First-principles data

r²SCAN run on V4AlC3 MAX phase finished: net transport spin polarization along the majority-spin direction = 0.0 %, lowest intraband plasma frequency over all polarization directions = 1.56 eV, maximum plasma frequency over all directions = 2.88 eV, ρλ figure of merit = 21.8 10⁻¹⁶ Ω m², resistivity times electron mean free path along the axis where the product is smallest = 17.3 10⁻¹⁶ Ω m², resistivity–mean free path product along the least favorable axis = 45.1 10⁻¹⁶ Ω m²
PBEsol run on LaYNb2O8 (space group C2) finished: volume per atom = 12.8 A^3/atom
LDA run on NbS2, nanosheet finished: N(E) within ~0.2 eV of EF = 0.602 states/eV per atom
PBEsol run on tetragonal MoCoRhCu (space group I-4m2) finished: lowest zone-centre optic mode frequency (negative when imaginary) = 154.7 1/cm, ab-plane electron-phonon resistivity at 300 K = 21.24 micro-ohm cm, c-axis ρe-ph at 300 K = 55.34 micro-ohm cm, e-ph coupling constant = 0.468, electron mean free path at 300 K = 3.957 nm
PET-OMat-S+D3(BJ) (machine-learned potential) run on rhombohedral HfZr2Se6 (space group R-3), nanosheet, 1 layer finished: cleavage energy Ecl = 0.44 J/m2
r²SCAN run on tetragonal Ti2CuCd (space group P4mm) finished: magnetization M = 0.00 Bohr magnetons per atom
r²SCAN run on tetragonal ErMn2Ge2 (space group I4/mmm) (remark: 4f moments left out) finished: highest magnetic moment on any atom = 3.49 μ_B, magnetisation μ0M = 0.00 T, magnitude of the spin polarization at the Fermi level = 0.0 %, FM stabilisation energy against the most favourable competing order = -43 meV per magnetic atom; vs experiment: ordered moment = 7.7 μB (for Er, 4.2 K, neutron powder diffraction)
scattering in proportion to the density of states in r2SCAN with spin-orbit coupling run on Li3AlP2 (space group P-4m2), temperature: 600, doping: 20 finished: Seebeck coefficient at 600 K and an electron concentration of 10²⁰ cm⁻³ with a scattering rate proportional to the density of states = -144 uV/K, Seebeck coefficient at 600 K and a hole concentration of 10²⁰ cm⁻³ (scattering rate proportional to the DOS) = 185 uV/K
PET-OMAD-S (machine-learned potential) run on rhombohedral Al2NP (space group R-3m) finished: lowest zone-centre optic mode frequency (negative when imaginary) = 229.5 1/cm
WC run on Mo3Al (space group Immm) finished: N(E) within ~0.2 eV of EF = 0.750 states/eV per atom, ⟨vF⟩ = 3.800 10⁵ m/s
PET-OMAD-S (machine-learned potential) run on Heusler LuPd2Pb (space group Fm-3m) finished: lowest zone-centre optic mode frequency (negative when imaginary) = 68.72 1/cm
PET-OMAD-S+D3(BJ) (machine-learned potential) run on antifluorite Be2C finished: volume per atom = 6.5 A^3/atom; vs experiment: volume = 6.77 Å³/atom (diffraction)
r²SCAN run on C54 TiSi2 (space group Fddd), at 6 GPa finished: volume per atom = 13.4 A^3/atom; vs experiment: TiSi2 (Fddd) at ambient pressure: volume = 14.14 Å³/atom (diffraction)
PBE run on Na3NbSe4 (space group Pmn21) finished: volume per atom = 29.3 A^3/atom
r2SCAN+U run on orthorhombic RbTiF5 (space group Imma) finished: E_f = -3.56 eV atom⁻¹
r²SCAN run on orthorhombic Ca2AuBi (space group Cmcm) finished: ρ = 6.48 g cm⁻³, energy of cohesion = 3.29 eV atom⁻¹, N(EF) = 0.17 per eV per atom